Simulation summary

L21 HfPd₂Al | PBEsol+DMFT | electronic heat capacity coefficient γ 5.240 mJ/(mol K²)
Ge1 Ir1 Ti1 (P6̄m2), (112̄0) slab, thickness t = 4.2 Å | PBEsol+DMFT | electronic heat capacity coefficient γ 8.823 mJ/(mol K²)
Ca2 Ni1 Pd1 Zn1 (Imm2), P = 20 GPa | PBEsol+DMFT | electronic heat capacity coefficient γ 4.950 mJ/(mol K²)
Ni1 Pt1 Y2 (P4/mmm) | PBEsol+DMFT | electronic heat capacity coefficient γ 6.976 mJ/(mol K²)
Co6 Ge1 V1 (P4/mmm), -1.5% (001) biaxial strain | PBEsol+DMFT | electronic heat capacity coefficient γ 56.240 mJ/(mol K²)
Cr1 Fe4 Rh1 (F4̄3m), +0.75% (001) biaxial strain | PBEsol+DMFT | electronic heat capacity coefficient γ 133.74 mJ/(mol K²)
CoCu4 (R-3m) | PBEsol+DMFT | electronic heat capacity coefficient γ 30.455 mJ/(mol K²)
FeSi2 (Fm-3m) | PBEsol+DMFT | electronic heat capacity coefficient γ 9.273 mJ/(mol K²)
Mn4Al3, (001) film, about 10 Å thick ({100} on the underlying cubic axes), with Ga for the outermost Al | PBEsol+DMFT | electronic heat capacity coefficient γ 36.785 mJ/(mol K²)
Bi1 Ti1 (P6₃/mmc), relaxed from P63/mmc | PBEsol+DMFT | electronic heat capacity coefficient γ 5.084 mJ/(mol K²)
Si4 Ta1 Ti1 (Amm2) | PBEsol+DMFT | electronic heat capacity coefficient γ 6.774 mJ/(mol K²)
Ag1 Ti1 (P3̄m1), (2+2) SL | PBEsol+DMFT | electronic heat capacity coefficient γ 4.824 mJ/(mol K²)
Ir2 Ni1 (Immm) | PBEsol+DMFT | electronic heat capacity coefficient γ 8.193 mJ/(mol K²)
BC2V6 (R-3), +1% biaxial strain in the (0001) plane | PBEsol+DMFT | electronic heat capacity coefficient γ 24.858 mJ/(mol K²)
CoSi (Pnma) | PBEsol+DMFT | electronic heat capacity coefficient γ 4.648 mJ/(mol K²) [experimental value: CoSi (P213): Sommerfeld coefficient = 1 mJ/(mol K²) (at a low temperature, from the heat capacity, on a single crystal)]
Co1 N1 Zn3 (P4/mmm), uniaxially strained by +2% along [001], zero transverse strain | PBEsol+DMFT | electronic heat capacity coefficient γ 11.140 mJ/(mol K²)